Calculated properties

Within DFT (PBEsol), Pb2Ir3Co3Ca4 (R-3m, #166) (1/1 SL) is found to have a ΔH_f of -0.05 eV atom⁻¹.

Within r2SCAN meta-GGA, CuUPN (P4/nmm, #129) is found to have a ΔH_f of -1.15 eV atom⁻¹.

BeCs2Br4 (P21/m, #11) was studied in r²SCAN+rVV10, where its ΔH_f equals -1.74 eV atom⁻¹.

pyrochlore yttrium dititanate (Fd-3m, #227) was studied in vdW-DF2, where its ΔH_f equals -3.70 eV atom⁻¹. When it is measured, the formation enthalpy is -3870 kJ/mol (powder, 298.15 K, oxide melt solution calorimetry).

Within optPBE-vdW, RuTiLiAs (F-43m, #216) is found to have a ΔH_f of -0.57 eV atom⁻¹.

Mo2BC (Cmcm) was studied in BLYP, where its ΔH_f equals -0.15 eV atom⁻¹.

NiSr2O4 (R32, #155) was studied in r²SCAN+U, where its ΔH_f equals -2.10 eV atom⁻¹.

Within MACE-MPA-0 (machine-learned potential), Fe3VTa2 (P63/mmc, #194) is found to have a ΔH_f of -0.24 eV atom⁻¹.

MoV2RbO8 (P-1, #2) was studied in r²SCAN+U, where its ΔH_f equals -2.26 eV atom⁻¹.

C2H20CuLi2N6O22P6 (P-1) was studied in r²SCAN+rVV10, where its ΔH_f equals -1.39 eV atom⁻¹.

GaNi8Si2 (C2/m, #12) was studied in r2SCAN meta-GGA, where its ΔH_f equals -0.35 eV atom⁻¹.

Within DFT (PBEsol), SnTi2 (Cmcm, #63) is found to have a ΔH_f of -0.39 eV atom⁻¹.

Within DFT-LDA, MnGe4 (Im-3m, #229) (remark: doubtful: it includes the strain energy of another functional's geometry) is found to have a ΔH_f of 0.19 eV atom⁻¹.

Within HSE06+D3, PoSe2 (C2/m, #12) is found to have a ΔH_f of -0.06 eV atom⁻¹.

Within r2SCAN meta-GGA, Ca2HgF6 (Immm) is found to have a ΔH_f of -3.37 eV atom⁻¹.

SrCa2F7 (C2/m) was studied in r2SCAN meta-GGA, where its ΔH_f equals -3.75 eV atom⁻¹.